r2SCAN meta-GGA gives Y₄Mg₃Ag (P4/mmm) a net spin moment of 0.1 μB/atom.

HSE06 hybrid DFT gives the point defect Ca_Na in Na₁₄Mg₂Te₉ (P3̄) (Wyckoff site 6g, x = 0.02, y = 0.35, z = 0.09) a (0/+) CTL above the VBM of 2.95 eV and a (0/+) CTL below the CBM of 0.08 eV.

r2SCAN+rVV10 predicts that CsHgAsSe₃ (P2₁/c) has a 46 component of the elastic stiffness tensor in Voigt notation of -0.2 GPa.

r2SCAN+rVV10 predicts that Mg₁₀PtBi₄ (I4/m) has a bandgap pressure coefficient α_P of 63.6 meV/GPa, a calculated dE_g/d ln V of -2.71 eV, a calculated derivative of the smallest direct gap with respect to ln V of -3.18 eV and a modulus of hydrostatic compression of 42.6 GPa.

r2SCAN+U predicts that CuFe₂O₄ (cupric ferrite) (P4₁22) has a mean atomic volume of 11 Å^3/atom.

r2SCAN+rVV10 gives a-Ge₃₀P₁₀Te₁₈Se₄₂ (remark: a learned potential made the glass; this method failed its lab check; its conductivities tend to be low) an Allen–Feldman κ at 100 K of 0.135 W/(m·K), an Allen–Feldman κ at 150 K of 0.142 W/(m·K), an Allen–Feldman κ at 200 K of 0.145 W/(m·K), an Allen–Feldman κ at 250 K of 0.147 W/(m·K), an Allen–Feldman κ at 400 K of 0.149 W/(m·K) and an Allen–Feldman κ at 500 K of 0.149 W/(m·K).

PET-OMat-S (machine-learned potential) predicts that α-copper indium selenide (at 2 GPa) has a mean atomic volume of 25 Å^3/atom. When CuInSe2 (I-42d) at ambient pressure is measured, the volume is 24.26 Å³/atom (diffraction).

r2SCAN meta-GGA predicts that AlB2-type chromium diboride has a shear modulus of 198 GPa and an elastic modulus of 461 GPa. Experimentally, it has a shear modulus of 175 GPa (single crystal, 300 K, rectangular parallelepiped resonance) and a Young's modulus of 540 GPa.

r2SCAN meta-GGA gives Ce2PdGa12 (P4/nbm) a mean atomic volume of 19 Å^3/atom. As measured, it has a volume of 19.31 Å³/atom (diffraction).

r2SCAN meta-GGA gives Mg3NF3 (Pm-3m) a total (electronic + ionic) dielectric constant of 8.

r2SCAN+rVV10 gives CsEuAsS3 (P21/c) an average on-site harmonic force constant for cesium of 32 N/m, an average on-site harmonic force constant for europium of 71 N/m, an average on-site harmonic force constant for arsenic of 185 N/m and an average on-site harmonic force constant for sulfur of 98 N/m.

r2SCAN meta-GGA predicts that LaCuSi (P4/nmm) has a mean atomic volume of 21 Å^3/atom. In the lab, LaCuSi (P63/mmc) shows a volume of 21.41 Å³/atom (diffraction).

HSE06 hybrid DFT gives Ba5(BO3)3Cl (C2221) an ε_∞ of 2.99, a n of 1.73, a n_max − n_min of 0.026, a sub-gap reflectivity R of 0.071 and an electronic part of the polarisability (α_el) of 29.5 Å³ per formula unit.

r2SCAN meta-GGA predicts that Y₃RuO₇ (C222₁) has a B_0 of 147 GPa.

HSE06 hybrid DFT predicts that a (110)-oriented VNi₂Al surface (P4/mmm) (9.3 Å thick film) (remark: doubtful: it includes the strain energy of another functional's geometry) has a surface energy per unit area of 2.1 J/m2.

r2SCAN meta-GGA predicts that Ba₃Ag₄Al₄ (Cmcm) has a mean Ba Bader volume of 30.4 Å^3, a mean Ag Bader volume of 32.8 Å^3 and a mean Al Bader volume of 17.2 Å^3.

r2SCAN meta-GGA predicts that YRh on AlSb(001) has a specific interfacial energy of 0.11 J/m2.

DFT-LDA gives Li₅RuO₄ (C2/m) a mean atomic volume of 10 Å^3/atom.

r2SCAN meta-GGA gives ZrRh3Si2 (C2/m) a lightness in the CIE L*a*b* color space of 78, an a* of -1, a b* of 4 and a CIELAB chroma C* of 4.

r2SCAN meta-GGA gives Sr₄PtO₆ (R3̄c) (remark: without LO-TO splitting) an ω_max(Γ) of 564 cm⁻¹.

r2SCAN meta-GGA gives V2AlC (R-3m) an electric field gradient V_zz at V of 0.02 ×10²¹ V/m², an electric field gradient V_zz at Al of -3.85 ×10²¹ V/m², an aluminum electric field gradient (EFG) asymmetry parameter of 0.00, a magnitude of e²qQ/h at the Al site of 13.6 MHz, a highest pure quadrupole resonance frequency of aluminum of 4.09 MHz and an electric field gradient V_zz at C of 0.25 ×10²¹ V/m².

r2SCAN+rVV10 gives RbAg₂As₃Se₆ (P2₁/c) a mean atomic volume of 27 Å^3/atom. Measurements on RbAg2As3Se6 (P21/c) find a volume of 26.97 Å³/atom (diffraction).

r2SCAN meta-GGA predicts that Sc₂Zn₃Sn₃ (Pmmm) has a volume-normalized absorption cross section of a small nanosphere in water (400–700 nm) of 13 μm²/μm³ and a volume-normalized absorption cross section of a small nanosphere in water (700–1350 nm) of 4.1 μm²/μm³.

r2SCAN+rVV10 predicts that Hf(101̄1) on an AlSb(110) substrate has a minimum distance across the interface d_min of 2.77 Å and an interfacial dipole of -0.262 eV.